Task: estimate the hybrid DFT (HSE06) result for orthorhombic Cs(H2S)(SeH) [#62].
Answer: calculated E_gap 4.1 eV

Q: What does r²SCAN+rVV10 give for Ba2SrCaSe4 [P2/m]?
A: The energy above the convex hull is 31 meV per atom, the cohesive energy (E_coh) is 4.77 eV/atom and the mass per unit volume is 4.67 g/cm3.

Task: estimate the DFT (r2SCAN) result for tetragonal LaNi2Ga2 [#139].
Answer: width of the energy range where the principal components of Re ε differ in sign 0.00 eV and absorptive part ε2 of the interband dielectric function averaged from 800 to 2500 nm 27

Task: estimate the r²SCAN and r²SCAN+rVV10 result for tetragonal Rb2PdI2Br4 [#139].
Answer: maximum polar-mode LO frequency ωLO 263 cm^-1

Q: What does r²SCAN with HSE06 band edges give for an oxygen-site vacancy in rhombohedral ScIn(BO3)2 [#148] (under the most favorable growth conditions for the defect)?
A: The defect formation energy of the +2 charge state for EF at the valence band edge is -3.20 eV, the defect formation energy of the +1 charge state for EF at the valence band edge is -0.01 eV, the defect formation energy of the 0 charge state for EF at the valence band edge is 2.75 eV, the defect formation energy of the -1 charge state for EF at the valence band edge is 8.04 eV and the defect formation energy of the -2 charge state for EF at the valence band edge is 13.47 eV.

Task: estimate the DFT (PBEsol) result for the (101) surface of tetragonal PdS [#131] (9.1 Å thick film).
Answer: calculated minimum direct band gap 0.376 eV
Experiment gives PdS (P42/m) a band gap of 1.6 eV (approximate, n-type).

Q: What does DFT (r2SCAN) give for tetragonal Ca4Zn [#139]?
A: The T_vis of a 10 nm film is 62 %, the width of the energy range where the principal components of Re ε differ in sign is 0.00 eV and the absorptive part ε2 of the interband dielectric function averaged from 800 to 2500 nm is 21.

Q: What does hybrid DFT (HSE06) give for a neutral niobium-site vacancy (site 5 of 5) in tetragonal Nb14ZnSn [#123] (pure-element reservoirs, 32-atom supercell) (remark: doubtful: it includes the strain energy of another functional's geometry)?
A: The formation energy is 2.7 eV.

Q: What does hybrid DFT (HSE06) give for a gallium atom occupying a tungsten lattice site in 2H-WSe2 (remark: further charges may be stable)?
A: The zero-phonon line for electron capture in charge state 0 is 0.93 eV, the structural relaxation energy after a defect of charge 0 captures an electron is 0.08 eV, the vertical emission energy for radiative electron capture by the 0 state is 0.85 eV and the emission FWHM at 300 K for electron capture in charge state 0 is 0.15 eV.

Q: What does SCAN give for monoclinic H4B2O4 [#14]?
A: The mean atomic volume is 9 Å^3/atom.
In the lab, it shows a volume of 8.98 Å³/atom (273 K, diffraction).

Task: estimate the DFT (r2SCAN) result for tetragonal YZrGe [#139].
Answer: NN Zr–Ge separation 2.93 Å and NN Y–Ge separation 3.04 Å

Task: estimate the DFT (r2SCAN) result for monoclinic CdZnSbAs [#14].
Answer: bulk modulus B0 56 GPa

Q: What does DFT (r2SCAN) give for Sn-119 Mossbauer data on tetragonal Sc5Ir4Sn [#123]?
A: The Sn Mössbauer shift δ (w.r.t. CaSnO3 or SnO2) is 2.03 mm/s, the QS(Sn) is 1.37 mm/s, the principal EFG component Vzz at the Sn site is -16.5 ×10²¹ V/m² and the (Vxx − Vyy)/Vzz at the Sn site is 0.00.

Task: estimate the r²SCAN+rVV10 result for Cu2CdSiSe4 [I-42m].
Answer: modulus of rigidity (G) 26 GPa and E-modulus 69 GPa

Q: What does r²SCAN + spin-orbit coupling give for electrons in the conduction band of monoclinic GeIr2Se5 [#10] (remark: The undoped crystal's own electrons and holes change the coefficient by 10 μV/K or more up to 10¹⁸ per cm³ at 600 K and up to 10¹⁹ at 900 K, and the second set's often at heavier doping and lower temperature too. Those values hang on the gap, and on giving electrons and holes the same relaxation time. r2SCAN usually makes a gap too narrow. HSE06 gives these bands a gap of 1.30 eV)?
A: The Seebeck coefficient S at T = 600 K and doping concentration 1e+18 cm⁻³ is -584 μV K⁻¹, the Seebeck coefficient S at T = 600 K and doping concentration 1e+19 cm⁻³ is -396 μV K⁻¹, the Seebeck coefficient S at T = 600 K and doping concentration 1e+20 cm⁻³ is -201 μV K⁻¹ and the Seebeck coefficient S at T = 600 K and doping concentration 1e+21 cm⁻³ is -63 μV K⁻¹.

Task: estimate the DFT (r2SCAN) result for Ta2S3 [P6322].
Answer: density of states N(E) averaged over approximately EF ± 0.4 eV 0.445 states/eV per atom

Task: estimate the DFT (r2SCAN) result for cubic GaAl3P4 [#215].
Answer: C11 138 GPa, C12 65.4 GPa and C44 68.0 GPa

Task: estimate the HSE06 + spin-orbit coupling result for Ru2NbAl [Fm-3m].
Answer: undoped Seebeck coefficient α at 300 K (scattering rate ∝ DOS) -241 μV K⁻¹, undoped Seebeck coefficient α at 600 K (scattering rate ∝ DOS) -139 μV K⁻¹ and undoped Seebeck coefficient α at 900 K (scattering rate ∝ DOS) -102 μV K⁻¹

Task: estimate the DFT (r2SCAN) result for tetragonal Fe3Co [#129].
Answer: magnetization 2.51 T and spin polarisation P(EF) -30 %
When Fe3Co (phase not stated) is measured, the saturation magnetisation is 2.504 T (298 K).

Q: What does rev-vdW-DF2 give for rhombohedral MgAsSe3 [#148]?
A: The E_form is -0.5 eV/atom.

Task: estimate the DFT (r2SCAN) result for the complex formed by an oxygen-site vacancy and a nitrogen atom occupying an oxygen lattice site in α-Al2O3.
Answer: minimum energy found with respect to the nearest pair for charge +1 and defect–defect distance 3.79 Å 0.54 eV, minimum energy found with respect to the nearest pair for charge +1 and defect–defect distance 3.96 Å 0.84 eV and minimum energy found with respect to the nearest pair for charge +1 and defect–defect distance 4.34 Å 0.74 eV

Task: estimate the DFT (r2SCAN) result for triclinic TlW2SbO8 [#2].
Answer: E_form -2.0 eV/atom

Task: estimate the DFT-LDA result for trigonal Mn2Co2SiGe [#164] (superlattice with 2/2 periodicity).
Answer: bulk modulus B0 231 GPa

Task: estimate the DFT (r2SCAN) result for hexagonal CuSc3O5 [#194].
Answer: mean atomic volume 13 Å^3/atom